First-principles data

Formula & Space group & Case & Method & Remark & Result & experiment \\
\hline
(010)-oriented monoclinic In$_{4}$GaAs$_{3}$Sb$_{2}$ surface & #8 & 8.7 Å film & DFT-r2SCAN & - & surface energy 0.47 J/m² & - \\
orthorhombic GaGeBr$_{3}$ & #63 & - & r²SCAN+rVV10 & - & volume 27.9 Å³ per atom & - \\
triclinic AgBi$_{2}$F$_{12}$ & #2 & - & r²SCAN+rVV10 & - & volume 14.2 Å³ per atom & volume 15.20 Å³/atom (diffraction) \\
ScNiAs & P63mc & - & DFT-r2SCAN & - & interband ε2 (0.5 eV) 19; interband ε2 (0.75 eV) 13; interband ε2 (1 eV) 11; interband ε2 (1.25 eV) 9.9; interband ε2 (1.5 eV) 11; interband ε2 (2 eV) 22 & - \\
scheelite-type SmAsO$_{4}$ & - & negative charge carriers (e⁻) & DFT-HSE06 & - & highest power factor over relaxation time (300 K) 20 ×10¹⁰ W/(m K² s); highest power factor over relaxation time (600 K) 52 ×10¹⁰ W/(m K² s); highest power factor over relaxation time (900 K) 76 ×10¹⁰ W/(m K² s) & - \\
orthorhombic LaY$_{3}$Si$_{4}$ & #38 & Amm2 order with 50% unlike pairs & DFT-r2SCAN & - & volume 22.9 Å³ per atom & - \\
tetragonal CoFeSe$_{2}$ & #115 & temperature: 300 & Boltzmann equation in r²SCAN & without scattering by spins & mean lattice thermal conductivity at 300 K by the Boltzmann equation in r2SCAN 16.31 W/(m K); lattice thermal conductivity in its worst direction at 300 K by the Boltzmann equation in r2SCAN 15.40 W/(m K); ratio of the best direction's lattice thermal conductivity to the worst's at 300 K by the Boltzmann equation in r2SCAN 1.09 & - \\
orthorhombic Na$_{2}$AgSb & #63 & at 300 K & r²SCAN+rVV10 & - & frequency below which heat is carried in 100 nm grains (50%) 38 cm-1; frequency below which heat is carried in 100 nm grains (90%) 117 cm-1 & - \\
tetragonal ZrNi$_{2}$Cu & #139 & - & DFT-PBEsol & - & lowest optical phonon at the zone centre (negative if imaginary) 144.7 cm⁻¹; resistivity from phonons at 300 K (in the basal plane) 12.76 μΩ cm; resistivity from phonons at 300 K (along c) 13.84 μΩ cm; electron-phonon coupling constant λ 0.204; electrons' mean free path at 300 K 10.59 nm & - \\
tetragonal Zr$_{4}$Fe$_{4}$Si$_{7}$ & #139 & - & DFT-r2SCAN & - & highest phonon frequency 458 cm-1; mean phonon frequency 253 cm-1; Debye temperature of the mean phonon frequency 486 K; widest phonon gap 14 cm-1; zero point energy 47.1 meV/atom; isochoric specific heat at 298 K 0.417 J/(g K) & - \\
orthorhombic Hf$_{2}$AuAl$_{3}$ & #69 & - & DFT-r2SCAN & - & mean interband ε2 from 800 to 2500 nm 38 & - \\
VSnSe4 & - & sheet & DFT-PBEsol & - & density of states within about 0.4 eV of the Fermi level 0.458 states/eV per atom; spin polarisation near the Fermi level 1.34 %; largest spin moment on one atom 0.392 μB & - \\
orthorhombic K$_{2}$Cd$_{2}$(SO$_{4}$)$_{3}$ & #19 & - & DFT-HSE06 & - & calculated band gap 5.90 eV & - \\
tetragonal MgTi$_{2}$O$_{4}$ & #88 & - & r²SCAN+U & - & electron density of states mass 1.4 m_e; effective density of conduction states at 300 K 4.2e+19 per cm³; distance to the next conduction band of its spin 0.16 eV; hole mass 14 m_e; hole density of states mass 17 m_e; effective density of valence states at 300 K 1.7e+21 per cm³ & - \\
orthorhombic HfTiW & #74 & - & DFT-r2SCAN & - & states at the Fermi level per eV per atom of its element (Hf 5d) 1.84; states at the Fermi level per eV per atom of its element (Ti 3d) 1.55; states at the Fermi level per eV per atom of its element (W 5d) 0.65 & - \\
monoclinic BaAg$_{2}$Bi$_{2}$O$_{6}$ & #12 & - & DFT-r2SCAN & metallic, and in good metals electrons carry most of the heat & bulk over shear modulus 5.32; longitudinal sound speed 3.64 km/s; transverse sound speed 1.41 km/s; mean sound speed 1.60 km/s; Debye temperature 175 K; minimum lattice thermal conductivity 0.49 W/(m K) & - \\
triclinic Pb$_{4}$BiO$_{4}$(PO$_{4}$) & #2 & - & r²SCAN+rVV10 & - & volume 16.6 Å³ per atom & volume 16.56 Å³/atom (diffraction) \\
orthorhombic LiBH$_{4}$ & - & negative charge carriers (e⁻) & r²SCAN + spin-orbit coupling & - & highest power factor over relaxation time (300 K) 30 ×10¹⁰ W/(m K² s); highest power factor over relaxation time (600 K) 58 ×10¹⁰ W/(m K² s); highest power factor over relaxation time (900 K) 66 ×10¹⁰ W/(m K² s) & - \\
HP-Bi2O3 & P31c & - & AK13 & - & mean electronic relative permittivity 5.942; long-wavelength refractive index (mean over directions) 2.438; birefringence (extraordinary less ordinary index) 0.033 & Bi2O3 (α (bismite), P21/c): refractive index 2.42 (at 589 nm) \\
monoclinic Mn$_{2}$PtSe$_{6}$ & #12 & - & DFT-HSE06 & - & electronic permittivity 17.9; refractive index 4.23; birefringence 1.876; reflectance below the gap 0.381; electronic polarisability 40.2 Å³ per formula unit & - \\
CsNi4As7 & R-3 & - & DFT-r2SCAN & - & density 4.75 g/cm³; energy above competing phases 85 meV/atom; cohesive energy 3.54 eV/atom & - \\
cubic NbFe$_{5}$ & #216 & - & DFT-r2SCAN & - & states at the Fermi level per eV per atom of its element (Nb 4d) 0.65; states at the Fermi level per eV per atom of its element (Fe 3d) 0.48 & - \\
Mn$_{5}$Si$_{2.25}$Ge$_{0.75}$ & #193 & statistically disordered mixed crystal & DFT-r2SCAN & - & volume 13.0 Å³ per atom & - \\
orthorhombic Sr$_{2}$Ta$_{2}$O$_{7}$ & #63 & - & DFT-HSE06 & - & net moment 0.00 μB per atom & - \\
V2ZnN & P63/mmc & - & DFT-r2SCAN & - & log moment slope with log volume 3.72; hydrostatic bulk modulus 169 GPa & - \\
tetragonal BaAg$_{2}$F$_{4}$ & #88 & - & DFT-r2SCAN & - & mean Bader charge (Ag) 0.71 e; mean Bader charge (Ba) 1.72 e; mean Bader charge (F) -0.79 e & - \\
tetragonal Mg$_{3}$InV$_{16}$O$_{36}$ & #79 & - & r²SCAN+U & - & volume 11.6 Å³ per atom & - \\
trigonal Sr$_{3}$Mg$_{2}$Cu$_{2}$As$_{4}$ & #164 & - & BEEF-vdW & - & mean electron mass 0.05 electron masses & - \\
Cu4Ga3IrTe8 & P-4 & - & DFT-r2SCAN & - & bulk modulus 58 GPa & - \\
(0001)-oriented trigonal LiHf$_{2}$N$_{3}$ surface & #164 & - & DFT-PBEsol & - & surface energy 0.81 J/m² & - \\
cubic Mn$_{2}$RhZn & #216 & - & r²SCAN + spin-orbit coupling & - & magnetic anisotropy constant 1.40 MJ/m³; magnetic anisotropy energy 0.24 meV per magnetic atom & - \\
Ni2PdTiO6 & R3 & - & r²SCAN+U & - & isochoric specific heat at 298 K 0.515 J/(g K) & - \\